Within DFT-PBEsol, tetragonal perovskite lead(II) titanate (-1% biaxial strain parallel to (001)) is found to have a bulk modulus of 69 GPa. As measured, unstrained PbTiO3 (P4mm) has a bulk modulus of 81.56 GPa. Mo2AsSb in #187 was studied in PET-OMAD-S (machine-learned potential), where its bulk modulus equals 167 GPa. Within PET-OMAD-S (machine-learned potential), TlGaPAs in #160 is found to have a bulk modulus of 58 GPa. Within PET-OMAD-S (machine-learned potential), B2 cobalt monoaluminide in #221 is found to have a bulk modulus of 180 GPa. When it is measured, the bulk modulus is 162 GPa. Hg2Mn3O8 in #12 was studied in CHGNet 0.3.0 (machine-learned potential), where its bulk modulus equals 77 GPa. SnCu2Sb in #187 was studied in DFT-PBEsol, where its bulk modulus equals 94 GPa. Within DFT-PBEsol, TiSiC2 in R3m (+0.75% biaxial strain in the (0001) plane) is found to have a bulk modulus of 182 GPa. Within PET-OMAD-S (machine-learned potential), bcc columbium (at 3 GPa) is found to have a bulk modulus of 158 GPa. In experiments on Nb (bcc, Im-3m) at ambient pressure, the bulk modulus is 169 GPa. Within DFT-PBEsol, TaNbAl6 in Cmmm is found to have a bulk modulus of 137 GPa. rock-salt ScAs in Fm-3m (at 15 GPa) was studied in DFT-PBEsol, where its bulk modulus equals 149 GPa. CrB-type ZrPt was studied in DFT-r2SCAN, where its bulk modulus equals 178 GPa. Within DFT-r2SCAN, HfAuIn in F-43m is found to have a bulk modulus of 125 GPa. Within DFT-PBEsol, B1 lanthanum monotelluride is found to have a bulk modulus of 62 GPa. Experimentally, LaTe (Fm-3m) has a bulk modulus of 60.6 GPa. Within r2SCAN+rVV10, LiCaN in #62 is found to have a bulk modulus of 77 GPa. NaLi5Sb2 in P3m1 was studied in DFT-PBE, where its bulk modulus equals 26 GPa. elpasolite (dipotassium sodium aluminum hexafluoride) was studied in CHGNet 0.3.0 (machine-learned potential), where its bulk modulus equals 42 GPa. Within DFT-PBEsol, cubic zirconium(IV) carbide (at 1.5 GPa) is found to have a bulk modulus of 243 GPa. Measurements on ZrC (cubic, Fm-3m) at ambient pressure find a bulk modulus of 223 GPa (polycrystal, 293 K). Within DFT-PBE, B2 nickel monoaluminide is found to have a bulk modulus of 159 GPa. In experiments on it, the bulk modulus is 158 GPa. zinc-blende CdTe in F-43m (+1.5% biaxial strain in the (001) plane) was studied in DFT-PBEsol, where its bulk modulus equals 40 GPa. When unstrained CdTe (F-43m) is measured, the bulk modulus is 42.4 GPa. Within DFT-PBEsol, CdPb3 in #221 is found to have a bulk modulus of 48 GPa. Within DFT-PBEsol, PbSnSeTe in R3m is found to have a bulk modulus of 50 GPa. NaNCO in #160 (+1.2% biaxial strain parallel to (0001)) was studied in DFT-PBEsol, where its bulk modulus equals 25 GPa. gamma-titanium monoaluminide (at 4 GPa) was studied in DFT-PBEsol, where its bulk modulus equals 136 GPa. Experimentally, TiAl (γ, P4/mmm) at ambient pressure has a bulk modulus of 111 GPa. Within DFT-r2SCAN, MgGe2F6 in #15 is found to have a bulk modulus of 12 GPa.